Simulation summary

We ran DFT (r2SCAN) on dhcp Al and found that its modulus of rigidity (G) is 42.6 GPa, its E is 111 GPa, its negative ratio of transverse to axial strain is 0.30, its density ρ is 2.80 g/cc, its inverse volume compressibility is 91.5 GPa and its universal elastic anisotropy (A_U) is 0.04. As measured, Al (Fm-3m) has a shear modulus of 25.5 GPa (polycrystal, 293 K), a Young's modulus of 69 GPa (293 K), a Poisson's ratio of 0.34, a density of 2.7 g/cm³ (cast) and a bulk modulus of 77 GPa (polycrystal, rolled).